Nd₂Fe₂O₃Se₂ (I4/mmm, tetragonal) was studied in DFT (r2SCAN), where its average second-order on-site IFC of Nd atoms equals 193 N/m, its average second-order on-site IFC of Fe atoms equals 97 N/m, its average second-order on-site IFC of O atoms equals 157 N/m and its average second-order on-site IFC of Se atoms equals 89 N/m. Fe₂CoPtNi₂ (P4mm, tetragonal) (-2.4% biaxial strain in the (110) plane) was studied in DFT (PBEsol), where its lowest zone-centre optic mode frequency (negative when imaginary) equals 80.27 cm⁻¹. Within r2SCAN with HSE06's shift, glassy (Ta₂O₅)₀.₈₃₅(TiO₂)₀.₁₆₅ (remark: a learned potential made the glass) is found to have a computed Tauc band gap of 4.506 eV and a n at 633 nm of 2.144. Within DFT (r2SCAN), the (10-11) face of TaNbGaC (P6₃mc, hexagonal) (Nb termination above C) is found to have a WF of 3.5 eV. Within DFT (r2SCAN), Sr2Rh3IrSn4 (P-4m2) is found to have a shear modulus of 32.0 GPa, a modulus of elasticity of 87.0 GPa, a Poisson coefficient of 0.36, a D_calc of 8.63 g/cm^3, a bulk modulus (K) of 103 GPa and a universal anisotropy index (5G_V/G_R + K_V/K_R − 6) of 0.16. Within PET-MAD-S 1.6 (machine-learned potential), MgRuIn (Amm2) (-1.2% biaxial strain in the (001) plane) is found to have an energy difference ΔE with respect to the unstrained lattice of 3.399 meV atom⁻¹ and a mean biaxial stress (tension positive) of -2.710 GPa. C₇H₉Cl₂GaN (C2/m, monoclinic) was studied in r2SCAN+rVV10, where its c-axis hole effective mass equals 1.8 mₑ and its effective mass of holes in the b direction equals 7.4 mₑ. Fe3Sn7 (Im-3m) was studied in r2SCAN+DMFT at 600 K with a fixed double counting, where its smaller of the magnetic-ion shares of the valence and conduction band edge states in DMFT, taken as 0 when no gap exists or a wide band sets it equals 0.00 %. Electrons in Ca5As4 (Cmce) was studied in r2SCAN+SOC (remark: The undoped crystal's own electrons and holes change the coefficient by 10 μV/K or more up to 10¹⁹ per cm³ at 600 K and up to 10²⁰ at 900 K, and the second set's often at heavier doping and lower temperature too. Those values hang on the gap, and on giving electrons and holes the same relaxation time. r2SCAN usually makes a gap too narrow. HSE06 gives these bands a gap of 0.80 eV), where its Seebeck coefficient S at T = 900 K and doping concentration 1e+18 cm⁻³ equals -83 uV/K, its Seebeck coefficient S at T = 900 K and doping concentration 1e+19 cm⁻³ equals -166 uV/K, its Seebeck coefficient S at T = 900 K and doping concentration 1e+20 cm⁻³ equals -347 uV/K and its Seebeck coefficient S at T = 900 K and doping concentration 1e+21 cm⁻³ equals -174 uV/K. Within hybrid DFT (HSE06), Sr₂Zr₇O₁₆ (R-3, rhombohedral) is found to have a computed energy band gap of 5.7 eV. The random-alloy phase of ZrSi₀.₅Ge₀.₅O₄ (I4₁/a, tetragonal) was studied in hybrid DFT (HSE06), where its energy gap E_g from the VBM to the CB valley at k ≈ (0.39, 0.39, 0.89) equals 6.02 eV and its energy gap E_g from the VBM to the CB valley at k ≈ (0, 0, 0.64) equals 6.13 eV. Be vacancy in Ag2BeSnSe4 (I-4) was studied in r2SCAN+rVV10 with HSE06 band edges (remark: further charges may be stable), where its number of unpaired electrons in the 0 charge state equals 0.00, its number of unpaired electrons in the -1 charge state equals 1 and its number of unpaired electrons in the -2 charge state equals 0.00. Within DFT (r2SCAN), Bi₂Ge₂O₇ (Fd-3m, cubic) (+2.4% uniaxial strain along [001], other dimensions held) is found to have an average electron effective mass of 0.55 mₑ. Within r2SCAN with HSE06 band edges, a potassium-for-barium substitution in BaAlNbO₅ (C2/c, monoclinic) (remark: further charges may be stable) is found to have a ZPL energy for electron capture by the 0 charge state of 3.30 eV, a reorganization energy for electron capture by the q = 0 defect of 1.45 eV, an average phonon energy for electron capture in charge state 0 of 52 meV, a lower-bound Huang-Rhys factor for capture of an electron by the defect with charge 0 of 27.6, a classical energy barrier to non-radiative electron capture by the defect in charge state 0 of 0.59 eV and an emission peak energy for radiative electron capture in charge state 0 of 1.85 eV. The (101) surface of D022 VPt3 (I4/mmm) (ending in half a plane of V over Pt) was studied in DFT (r2SCAN), where its WF equals 4.2 eV. Na3AlTe3 (P21/c) was studied in r2SCAN+rVV10, where its volume equals 31 Å^3/atom. In experiments on it, the volume is 31.50 Å³/atom (diffraction).